DFT results

| Crystal | Symmetry | Functional | Remark | Result | experiment |
|---|---|---|---|---|---|
| CaWO4 | I41/a | DFT-r2SCAN | - | longitudinal speed of sound 4.69 km/s; transverse speed of sound 2.49 km/s; Debye temperature 349 K | longitudinal speed of sound = 4.553 km/s (tetragonal, 295 K, Hill average of single-crystal elastic constants), transverse speed of sound = 2.466 km/s (tetragonal, 293 K, Hill average of single-crystal elastic constants), Debye temperature = 349.1 K (tetragonal, 293 K, from elastic constants, Hill average of measured adiabatic single-crystal elastic constants) |
| hafnium indium carbide MAX phase | - | PBE+D3 | - | longitudinal speed of sound 4.85 km/s; transverse speed of sound 2.94 km/s; Debye temperature 374 K | Debye temperature = 330 K (211 MAX phase, calorimetric) |
| a-Si0.81B0.19O0.762N0.762 | - | r²SCAN+rVV10 | a learned potential made the glass; the cells have voids | longitudinal speed of sound 7.68 km/s; transverse speed of sound 4.51 km/s | - |
| ThCr2Si2-type BaPd2As2 | - | optB88-vdW | - | longitudinal speed of sound 3.87 km/s; transverse speed of sound 2.06 km/s; Debye temperature 244 K | BaPd2As2 (ThCr2Si2-type tetragonal, I4/mmm): Debye temperature = 144 K (single crystal, calorimetric, specific heat) |
| a-Al0.65Si0.19B0.16O0.831N0.509 | - | r²SCAN+rVV10 | a learned potential made the glass | longitudinal speed of sound 8.48 km/s; transverse speed of sound 4.75 km/s | - |
| hexagonal close-packed rhenium | - | vdW-DF2 | - | longitudinal speed of sound 5.10 km/s; transverse speed of sound 2.75 km/s; Debye temperature 363 K | longitudinal speed of sound = 5.36 km/s (298 K), transverse speed of sound = 2930 m/s, or 2.93 km/s (hcp), Debye temperature = 430 K (hcp) |
| B1 rubidium iodide | - | MS2 | - | longitudinal speed of sound 2.27 km/s; transverse speed of sound 1.24 km/s; Debye temperature 106 K | longitudinal speed of sound = 2.24 km/s (298 K), transverse speed of sound = 1.16 km/s (B1, polycrystal), Debye temperature = 103 K (0 K) |
| a-(SiO2)0.734(B2O3)0.203(Al2O3)0.063 | - | r²SCAN+rVV10 | a learned potential made the glass | longitudinal speed of sound 5.20 km/s; transverse speed of sound 3.07 km/s | - |
| a-B0.46Al0.28Si0.26O0.652N0.652 | - | r²SCAN+rVV10 | a learned potential made the glass | longitudinal speed of sound 7.78 km/s; transverse speed of sound 4.35 km/s | - |
| zhangpeishanite (barium fluorochloride) | - | rev-vdW-DF2 | - | longitudinal speed of sound 4.02 km/s; transverse speed of sound 2.13 km/s; Debye temperature 248 K | - |
| a-Si0.55B0.45O0.71N0.71 | - | r²SCAN+rVV10 | a learned potential made the glass; the cells have voids | longitudinal speed of sound 7.87 km/s; transverse speed of sound 4.56 km/s | - |
| LaTi2Al20 | Fd-3m | revPBE | - | longitudinal speed of sound 7.13 km/s; transverse speed of sound 4.32 km/s; Debye temperature 545 K | - |